First-principles data

We ran r2SCAN+rVV10 on Rb3Ho2TmTe6 (C2/m) and found that its cell volume per atom is 36 Å^3/atom.
When Sr4Al6O12Se (I-43m) is calculated with r2SCAN, the cell volume per atom is 18 Å^3/atom.
We ran r2SCAN+U+rVV10 on Fr$_{2}$VI$_{6}$ (R$\bar{3}$m, No. 166) and found that its cell volume per atom is 42 Å^3/atom.
When Mg$_{4}$Sc$_{3}$Ti$_{5}$S$_{16}$ (R$\bar{3}$m, No. 166) is calculated with r2SCAN, the cell volume per atom is 20 Å^3/atom.
We ran r2SCAN on Ce$_{3}$RhPt$_{2}$InPb$_{2}$ (Amm2, No. 38) and found that its cell volume per atom is 24 Å^3/atom.
We ran r2SCAN on Y$_{6}$Mg$_{23}$Ru (Fm$\bar{3}$m, No. 225) and found that its cell volume per atom is 24 Å^3/atom.
We ran PET-OMAD-S+D3(BJ) (machine-learned potential) on KIrS2 (R3m) (-1.5% uniaxial strain along [0001]) and found that its cell volume per atom is 19 Å^3/atom.
When SrCaCu$_{2}$H$_{6}$ (C2/c, No. 15) is calculated with r2SCAN, the cell volume per atom is 12 Å^3/atom.
We ran r2SCAN on FrRb$_{5}$Zn$_{2}$O$_{5}$ (Cm, No. 8) and found that its cell volume per atom is 23 Å^3/atom.
When a random alloy of CaV1.25Al0.75O4 (Pnma) is calculated with r2SCAN+U, the cell volume per atom is 10 Å^3/atom.
We ran r2SCAN+U on FeScTiO$_{5}$ (P2$_{1}$/c, No. 14) and found that its cell volume per atom is 11 Å^3/atom.
When Na3SnSb3 (P21/c) is calculated with r2SCAN+rVV10, the cell volume per atom is 34 Å^3/atom.
When LiSrAs (Pnma) is measured, the volume is 23.13 Å³/atom (295 K, diffraction). When LiSrAs (Pnma, No. 62) is calculated with HSE06, the cell volume per atom is 23 Å^3/atom.
As measured, AlH3 (Pnnm) at ambient pressure has a volume of 9.52 Å³/atom (293 K, diffraction). When alpha-alane (aluminum hydride) (at 10 GPa) is calculated with r2SCAN, the cell volume per atom is 7 Å^3/atom.
When NaSc3(H2PO3)6(HPO3)2 (P-1) is calculated with r2SCAN, the cell volume per atom is 12 Å^3/atom.
We ran r2SCAN+rVV10 on Au2Se (Pn-3m) and found that its cell volume per atom is 28 Å^3/atom.
When RuOsAl$_{2}$Si (I4mm, No. 107) is calculated with r2SCAN, the cell volume per atom is 13 Å^3/atom.
We ran r2SCAN on Hf$_{2}$ZrO$_{6}$ (Pca2$_{1}$, No. 29) and found that its cell volume per atom is 11 Å^3/atom.
When SrAg$_{4}$Zn (P$\bar{6}$m2, No. 187) ((0001) plane strained biaxially by +3%) is calculated with LDA, the cell volume per atom is 20 Å^3/atom.
When Zr$_{3}$Ni$_{12}$Al (P4/mmm, No. 123) is calculated with r2SCAN, the cell volume per atom is 12 Å^3/atom.
We ran PET-MAD-S 1.6+D3(BJ) (machine-learned potential) on Na$_{2}$MgSnS$_{4}$ (I$\bar{4}$2m, No. 121) and found that its cell volume per atom is 21 Å^3/atom.
When Zr4InBi (Cmmm) is calculated with SevenNet-0 (machine-learned potential), the cell volume per atom is 23 Å^3/atom.
We ran r2SCAN on BaRh$_{2}$Sb$_{2}$ (I4/mmm, No. 139) and found that its cell volume per atom is 25 Å^3/atom.
We ran r2SCAN+rVV10 on HfZrTiSnS$_{8}$ (P2/m, No. 10) and found that its cell volume per atom is 22 Å^3/atom.
We ran r2SCAN on Hf$_{6}$RuSb$_{2}$ (P$\bar{6}$2m, No. 189) and found that its cell volume per atom is 21 Å^3/atom.
When Rh$_{5}$Pt$_{4}$ (I4/mmm, No. 139) is calculated with r2SCAN, the cell volume per atom is 14 Å^3/atom.
We ran r2SCAN on Ni6Ge2As (P-62m) and found that its cell volume per atom is 12 Å^3/atom.
When Mg$_{5}$Ag$_{2}$ (Ibam, No. 72) is calculated with r2SCAN, the cell volume per atom is 20 Å^3/atom.
When CaY$_{5}$Zn$_{6}$ (Cmmm, No. 65) is calculated with r2SCAN, the cell volume per atom is 23 Å^3/atom.
When CaAl$_{2}$C$_{2}$ (P$\bar{3}$m1, No. 164) is calculated with r2SCAN, the cell volume per atom is 13 Å^3/atom.
We ran r2SCAN on Ba2Mo2O4(OH)F7 (P-1) and found that its cell volume per atom is 14 Å^3/atom.
We ran r2SCAN+U on Cd$_{2}$MnNpO$_{6}$ (R$\bar{3}$, No. 148) and found that its cell volume per atom is 13 Å^3/atom.